BiScSe in #129 was studied in HSE06 hybrid DFT, where its computed band-gap energy equals 0.0 eV.

Na2Mn2S3 in C2/c was studied in r2SCAN meta-GGA, where its modulus of rigidity equals 19.0 GPa, its E-modulus equals 49.1 GPa, its ν equals 0.29, its volumetric mass density equals 2.83 g/cc, its bulk modulus of elasticity equals 38.0 GPa and its A^U equals 0.30.

Zn4SeS3 in #31 was studied in HSEsol, of the electrons alone, at long wavelengths, where its birefringence δ equals 0.024 and its n equals 2.332.

Within GGA-PBEsol, NaScSTe in #9 (remark: doubtful: it relaxed to a cell whose proportions differ from the given one's by over 8%) is found to have a lowest zone-center optical phonon frequency (negative if imaginary) of 45.92 cm-1, an orientationally averaged electronic relative permittivity ε_r,∞ of 7.313 and a zero-frequency electronic refractive index (directional average) of 2.704.

amorphous Hf0.5Si0.23Lu0.16Al0.11O1.86 was studied in r²SCAN+rVV10 (remark: a learned potential made the glass), where its site-averaged Al Born charge equals 2.88 e, its site-averaged Hf Born charge equals 4.68 e, its site-averaged Lu Born charge equals 3.66 e, its site-averaged O Born charge equals -2.16 e and its site-averaged Si Born charge equals 3.45 e.

Within r²SCAN+rVV10, C10H6Cl6HgN2 in #117 is found to have a modulus of rigidity of 3.5 GPa, an E-modulus of 9.7 GPa, a ν of 0.39, a volumetric mass density of 2.55 g/cc, a bulk modulus of elasticity of 14.1 GPa and an A^U of 5.4.

Within r2SCAN meta-GGA, FeGaO4 in #109 is found to have a mean atomic volume of 9 Å^3/atom.

ScVO4 in #63 was studied in r2SCAN meta-GGA, where its computed smallest direct band-gap energy E_g,dir equals 3.46 eV. As measured, ScVO4 (I41/amd) has an optical gap of 3.49 eV (77 K, lowest band of the luminescence excitation spectrum).

K2Cu3P4O12F4 in #14 was studied in r²SCAN+U, where its VBM offset between the two spin channels equals 0.17 eV and its opposite-spin CBM relative to the overall CBM equals 0.20 eV.

Within r²SCAN+rVV10, NaEuHgSb in #216 is found to have a 5d-projected electron count per Eu site in the occupied bands of 1.8, a 4f-projected electron count per Eu site in the occupied bands of 6.9, a VBM-referenced center of mass of the occupied Eu 4f partial DOS of -0.41 eV, a 5d-projected electron count per Hg site in the occupied bands of 9.9, a VBM-referenced center of mass of the occupied Hg 5d partial DOS of -7.80 eV and a 5s-projected electron count per Sb site in the occupied bands of 1.6.

Within r2SCAN meta-GGA, Co21Ge2B6 in #225 is found to have a maximum on-site magnetic moment of 2.09 μ_B, a volume magnetization μ_0M of 1.03 T, a magnitude of the spin polarization at the Fermi level of 48 % and a FM stabilisation energy against the most favourable competing order of 26 meV per magnetic atom. Experiment gives it a saturation moment per atom of 0.406 μB (tau (Cr23C6 type), per Co atom, extrapolated to 0 K and infinite field).

Within r2SCAN meta-GGA, Nb3Sb(110) in #223 (outermost layer Nb, subsurface Nb and Nb) is found to have a WF of 3.6 eV.

Within HSE06 hybrid DFT, Al on Y's site next to interstitial O in cubic Y2O3 in Ia-3 is found to have a metastable (-/2-) charge transition level above the VBM of 1.62 eV and a metastable (-/2-) charge transition level below the CBM of 4.04 eV.

orthorhombic Cu3Ge was studied in r2SCAN meta-GGA, where its ⟨V_Bader⟩(Cu) equals 11.5 Å³ and its ⟨V_Bader⟩(Ge) equals 14.9 Å³.

Within r²SCAN + spin-orbit coupling, holes in AgAlSiO4 in #82 (remark: The holes are so heavy that they may hop rather than move in bands, which the calculation assumes) is found to have a highest power factor normalised by the relaxation time at room temperature of 17 ×10¹⁰ W/(m K² s), a highest power factor normalised by the relaxation time at 600 K of 18 ×10¹⁰ W/(m K² s) and a highest power factor normalised by the relaxation time at 900 K of 15 ×10¹⁰ W/(m K² s).

Within r²SCAN+rVV10 shifted to the HSE06 gap, Cs2RbNpCl6 in #14 is found to have a direct optical absorption onset E_onset at 1 μm⁻¹ of 4.93 eV, a computed excess of the optical onset over the energy gap of 1.11 eV, a direct optical absorption onset E_onset at 10 μm⁻¹ of 5.16 eV, a linear absorption coefficient (direct transitions, 589 nm) of 0.00 per μm and a maximum theoretical PV efficiency for a 0.5-micrometer-thick absorber (direct absorption only) of 0.0 %.